According to DFT-PBEsol, tetragonal MoRh2Al (space group P4/mmm) has a bulk resistivity at room temperature of 8.8 micro-ohm cm.

At the r2SCAN+rVV10 level, orthorhombic CsCeAgS3 (space group Cmcm) shows a V_zz(Cs) of 6.77 ×10²¹ V/m², a η_Q(Cs) of 0.14, a Cs quadrupolar coupling constant C_Q (absolute value) of 0.562 MHz, a highest NQR transition frequency for Cs of 0.120 MHz, a V_zz(Ag) of -3.62 ×10²¹ V/m² and a η_Q(Ag) of 0.56.

At the HSEsol level, a Pt-for-Pd substitution (Pt_{Pd}) in trigonal Ca6Pd2Ge (space group P31m) (site fraction 1/6) shows a near-Fermi-level density of states (DOS, window half-width ≈ 0.4 eV) of 0.464 states/eV per atom.

According to HSE06 with spin–orbit coupling, electrons in the conduction band of monoclinic BaTiV2O8 (space group C2/m) has a 900 K Seebeck coefficient when doped to 1e+18 carriers per cubic centimeter of -672 uV/K, a 900 K Seebeck coefficient when doped to 1e+19 carriers per cubic centimeter of -474 uV/K, a 900 K Seebeck coefficient when doped to 1e+20 carriers per cubic centimeter of -277 uV/K and a 900 K Seebeck coefficient when doped to 1e+21 carriers per cubic centimeter of -96 uV/K.

At the DFT-PBEsol level, orthorhombic Hg3Se2Te (space group C222) shows a formation energy of -0.18 eV atom⁻¹.

According to DFT-r2SCAN, orthorhombic Ca2CuP (space group Amm2) has an interband ε_2 averaged over 800–2500 nm of 11.

At the DFT-PBEsol level, orthorhombic Y3In3Si (space group Imm2) shows a D_calc of 6.089 g/cc, a mean distance to the closest neighbouring atom of 2.834 Å, a lattice parameter a of 4.152 Å, a lattice parameter b of 4.374 Å, a unit-cell edge length c of 19.20 Å and an average Y-site bond length (first coordination sphere) of 3.225 Å.

According to DFT-r2SCAN, 3R delafossite YCuO2 (300 K) has a lattice thermal conductivity (k_L) of 20 W/m-K, a lattice thermal conductivity κ_l in the absence of isotopic disorder of 21 W/m-K, a lattice thermal conductivity at a crystallite size of 100 nm of 9.8 W/m-K, a phonon thermal diffusivity of 9.3 mm²/s, a constant-volume heat capacity of 2.20 MJ/(m³ K) and a heat-capacity-weighted mean anharmonic linewidth relative to frequency (%) of 1.8.

At the DFT-r2SCAN level, monoclinic Cu3Au8 (space group C2/m) shows a bare Drude plasma energy of 7.95 eV, a minimum unscreened plasma energy over polarizations of 7.41 eV, a plasmonic quality factor −ε_1/ε_2 at 633 nm of 1.3, an α_s (opaque sample) of 22 %, a visible light transmission (VLT) through a 10 nm film of 44 % and a width of the hyperbolic region of 0.00 eV.

At the DFT-r2SCAN level, orthorhombic Mg5Pd6P (space group Cmmm) shows a mean atomic volume of 15.3 Å3/atom.

At the r2SCAN+rVV10 level, triclinic C4H5BrN2O (space group P-1) (at 3 gigapascals) shows a mean atomic volume of 9.2 Å3/atom. Experiment gives C4H5BrN2O (P-1) at ambient pressure a volume of 11.53 Å³/atom (293 K, diffraction).

According to r2SCAN+U, Cu2MnPaO6 (space group P1) has a mean atomic volume of 11.7 Å3/atom.

According to AM05, rhombohedral Mg2BiS (space group R-3m) has a frequency of the lowest Γ-point optical mode (negative values denote imaginary frequencies) of 90.91 cm-1.

According to r2SCAN+rVV10, amorphous 88HfO2–12TiO2 (mol%) (remark: a learned potential made the glass) has an optical dielectric constant of 4.59 and a static dielectric constant of 21.1.

At the r2SCAN+U shifted to the HSE06 gap level, triclinic Cr2Am(P2O7)2 (space group P-1) shows a calculated onset energy in excess of the band gap E_g of 0.01 eV, a direct-transition absorption onset at α = 10 × 10⁴ cm⁻¹ of 1.87 eV, a direct-transition absorption coefficient α(589 nm) of 23 per μm and a limiting efficiency of a 0.5-micrometre-thick solar cell based on the direct absorption spectrum of 17.7 %.

According to r2SCAN+U+rVV10, monoclinic Bi2NiHfO6 (space group P21/c) has a maximum atomic magnetic moment μ_max of 1.68 μ_B and an energy of the lowest non-ferromagnetic order relative to the ferromagnetic state of -45 meV per magnetic atom.

According to r2SCAN shifted to the HSE06 gap, monoclinic CaLuAgS3 (space group C2/m) has a calculated onset energy in excess of the band gap E_g of 1.02 eV, a direct-transition absorption onset at α = 10 × 10⁴ cm⁻¹ of 3.71 eV, a direct-transition absorption coefficient α(589 nm) of 0.10 per μm and a limiting efficiency of a 0.5-micrometre-thick solar cell based on the direct absorption spectrum of 8.7 %.

According to DFT-HSE06, a Ti-for-Hf substitution (Ti_{Hf}) in amorphous Hf18.18Si18.18O45.45N18.18 (mean across sites) (remark: this method missed its lab check in oxides; a learned potential made the glass) has an unrelaxed charge transition level from E_VBM, +1 → 0 in the +1 geometry of 1.89 eV, an E_C − E_t, vertical transition +1 → 0 of 2.54 eV, an unrelaxed charge transition level from E_VBM, 0 → -1 in the 0 geometry of 3.89 eV, an E_C − E_t, vertical transition 0 → -1 of 0.49 eV, an unrelaxed charge transition level from E_VBM, -1 → 0 in the -1 geometry of 1.69 eV and an E_C − E_t, vertical transition -1 → 0 of 2.70 eV.

At the r2SCAN+rVV10 level, monoclinic C7H6N2O8 (space group C2) shows a N 2p electron count per atom (filled states) of 1.8 and a DOS-weighted average of E − E_VBM over occupied N 2p states of -7.66 eV.

At the r2SCAN+rVV10 level, RbAuBr2 (space group R-3m) shows a formation energy of -0.93 eV atom⁻¹.

According to DFT-r2SCAN, orthorhombic Cu2GeS3 (space group Imm2) has a plasma frequency of 0.41 eV, a Fermi velocity v_F (rms) of 2.05 ×10⁵ m/s, a resistivity–mean free path product (ρλ) of 663 ×10⁻¹⁶ Ω m², a plasma frequency along the direction where it is lowest of 0.28 eV, a Drude plasma energy (maximum over directions) of 0.58 eV and a best-axis ρλ of 355 ×10⁻¹⁶ Ω m².

According to DFT-r2SCAN, Sn2BiTeSe3 (space group C2) has a formation energy of -0.31 eV atom⁻¹.

At the DFT-r2SCAN level, Sc5NbRu8In2 (space group P2/m) shows an average nearest-neighbor distance at the 8-coordinate Nb site of 2.697 Å.

At the r2SCAN+rVV10 level, amorphous 68.7SnO2–12In2O3–8.4Ga2O3–10.8ZnO (mol%) (remark: a learned potential made the glass) shows a material density of 6.54 g/cc.